## Ca3TeO6 (P21/c)
DFT (r2SCAN) results
remark: without LO-TO splitting
highest-frequency Γ mode without LO–TO splitting: 722 cm-1

## CrCoSbO6 (#102)
r2SCAN+U results
remark: without LO-TO splitting
highest-frequency Γ mode without LO–TO splitting: 786 cm-1

## Pd5Co (#65)
DFT (r2SCAN) results
remark: without LO-TO splitting
highest-frequency Γ mode without LO–TO splitting: 220 cm-1

## MoFe8 (I4/mmm)
PET-OMat-S (machine-learned potential) results
remark: without LO-TO splitting
highest-frequency Γ mode without LO–TO splitting: 294 cm-1

## ZnAs2 (#98)
DFT (r2SCAN) results
remark: without LO-TO splitting
highest-frequency Γ mode without LO–TO splitting: 267 cm-1

## Rh2MnTa (#123)
DFT (PBEsol) results
remark: without LO-TO splitting
highest-frequency Γ mode without LO–TO splitting: 277 cm-1

## AgTi2ZrN (#123)
hybrid DFT (HSE06) results
remark: without LO-TO splitting
highest-frequency Γ mode without LO–TO splitting: 622 cm-1

## Ni2Hf3Si3 (#63)
DFT (r2SCAN) results
remark: without LO-TO splitting
highest-frequency Γ mode without LO–TO splitting: 414 cm-1

## 2H-MoTe2 (#194)
DFT-LDA results
remark: without LO-TO splitting
highest-frequency Γ mode without LO–TO splitting: 296 cm-1
lab value: highest zone-centre phonon 290 cm⁻¹ (micro-Raman)

## BiLuO3 (#161)
DFT (r2SCAN) results
remark: without LO-TO splitting
highest-frequency Γ mode without LO–TO splitting: 633 cm-1

## AgCuIn2Te4 (I-4)
DFT (r2SCAN) results
remark: without LO-TO splitting
highest-frequency Γ mode without LO–TO splitting: 170 cm-1

## RuRb2O4 (#62)
DFT (r2SCAN) results
remark: has imaginary modes; without LO-TO splitting
highest-frequency Γ mode without LO–TO splitting: 854 cm-1

## HfSnSe4 (P-3m1), +2% biaxial strain in the (0001) plane
optB88-vdW results
remark: without LO-TO splitting
highest-frequency Γ mode without LO–TO splitting: 237 cm-1

## SnSbF5 (Pbcm)
r2SCAN+rVV10 results
remark: without LO-TO splitting
highest-frequency Γ mode without LO–TO splitting: 559 cm-1

## Ta3In (P4/mmm)
GAM results
remark: without LO-TO splitting
highest-frequency Γ mode without LO–TO splitting: 196 cm-1

## Rh2O3(II)-type In2O3, -1.5% isotropic strain within the (010) plane
PET-OMat-S (machine-learned potential) results
remark: without LO-TO splitting
highest-frequency Γ mode without LO–TO splitting: 595 cm-1
lab value: unstrained In2O3 (cubic bixbyite, Ia-3): highest zone-centre phonon 636.2 cm⁻¹ (single crystal, 10 K, Raman spectroscopy)

## La4N2Se3 (#15)
r2SCAN+rVV10 results
remark: without LO-TO splitting
highest-frequency Γ mode without LO–TO splitting: 526 cm-1

## AlRhPt2 (#123)
HISS results
remark: without LO-TO splitting
highest-frequency Γ mode without LO–TO splitting: 257 cm-1

## CuTmS2 (#62)
DFT (r2SCAN) results
remark: without LO-TO splitting
highest-frequency Γ mode without LO–TO splitting: 372 cm-1

## Cu2Nb (#139)
SG4 results
remark: without LO-TO splitting
highest-frequency Γ mode without LO–TO splitting: 229 cm-1

## AgZn3GaS5 (P1)
DFT (r2SCAN) results
remark: without LO-TO splitting
highest-frequency Γ mode without LO–TO splitting: 369 cm-1

## TaInBaO5 (#15)
DFT (r2SCAN) results
remark: without LO-TO splitting
highest-frequency Γ mode without LO–TO splitting: 868 cm-1

## ZrS3 (#11)
BLYP results
remark: it relaxed far from the starting structure; without LO-TO splitting
highest-frequency Γ mode without LO–TO splitting: 500 cm-1
lab value: highest zone-centre phonon 529 cm⁻¹ (298 K, Ag mode, Raman)

## AlIn3ScN5 (#160), +3% strain along [1-100], no Poisson relaxation
hybrid DFT (HSE06) results
remark: without LO-TO splitting
highest-frequency Γ mode without LO–TO splitting: 736 cm-1